Calculated properties

Calculations on CsTlO2 (cesium thallium oxide) (R-3m) with an optimally tuned hybrid (PBE-based, with a spin-orbit correction) yield a computed difference between the minimum direct gap and the fundamental gap with the optimally tuned hybrid functional of 0.13 eV. With PBEsol+D3(BJ), we obtain for wurtzite TeZn a computed minimum direct band gap of 1.482 eV. As measured, TeZn (P63mc) has a band gap of 2.3 eV (nanostructure, micro-photoluminescence of single nanowires at room temperature). Calculations on BaPd2P2 (barium palladium phosphide) (P4/mmm) with r2SCAN+rVV10, from the optical spectrum yield a plasma frequency of the conduction electrons of 4.49 eV. With PBEsol, we obtain for CrB-type BNi (+3% equibiaxial strain in (001), other strain components zero) a softest optical mode frequency at q = 0 (negative if unstable) of 182.3 cm⁻¹, an electron-phonon mass enhancement parameter λ of 0.255 and an electron mean free path at room temperature of 9.462 nm. With r²SCAN, we obtain for AgP2 (silver phosphide) (P21/c) an average effective mass of the heavier carrier of 0.52 m₀. Calculations on Ni substituting for Zn (site 1 of 5) in CdZn5O6 (P3m1) (1 in 15) with r²SCAN (remark: doubtful: it includes the strain energy of another functional's geometry) yield a ΔE_sub of 2.0 eV. Calculations on KAgAu2Se2 (C2/c) with HSE06 yield a computed Eg of 2.2 eV. Calculations on Hf6ZrC4N3 (R3m) with PET-OMat-S (machine-learned potential) (remark: without LO-TO splitting) yield an ω_max(Γ) of 679 cm⁻¹. With LDA, we obtain for NaI (sodium iodide) (Fm-3m) (at p = 2 GPa) an electron band mass of 0.24 m₀. Calculations on TiVGe2 (titanium vanadium germanide) (P4/mmm) with PBEsol yield a softest optical mode frequency at q = 0 (negative if unstable) of 74.17 cm⁻¹. Calculations on layered LiRhO2 (R-3m) with PBEsol yield a bulk modulus B of 131 GPa. Calculations on HgCl (P-1) with r2SCAN+rVV10 yield a mass density of 7.47 g/cm³ and a cohesive energy of 1.75 eV/atom. Measurements on Hg2Cl2 (I4/mmm) find a cohesive energy of 631.21 kJ/mol (enthalpy of atomisation at 298 K). Measurements on Hg2Cl2 (calomel, I4/mmm) find a density of 7.166 g/cm³ (X-ray density). With PBEsol, we obtain for MgPb2S2Se (P-3m1) (remark: without LO-TO splitting) an ω_max(Γ) of 246 cm⁻¹. Calculations on rhombohedral O3PbZr (R3c) with r2SCAN, of the electrons alone, at long wavelengths yield a RI of 2.350 and an optical birefringence of 0.053. In experiments on O3PbZr (Pbam), the refractive index is 2.2 (at 589 nm, greatest principal value). With r2SCAN, harmonic, we obtain for intermetallic LiCaHg2 (Fm-3m) a lowest Γ-point optical phonon frequency (r2SCAN, negative if imaginary) of 53 cm⁻¹, a highest Γ-point phonon frequency without LO-TO splitting (r2SCAN) of 233 cm⁻¹, a lowest cell-doubling phonon frequency (r2SCAN, negative if imaginary) of -16 cm⁻¹, a r²SCAN minimum phonon frequency (negative if imaginary, otherwise set to 0) of -16 cm⁻¹ and a max. phonon freq. (r2SCAN) of 235 cm⁻¹. With r²SCAN, we obtain for RaBeO2 (radium beryllium oxide) (Fd-3m) a mass density of 8.27 g/cm³ and a cohesive energy of 5.26 eV/atom.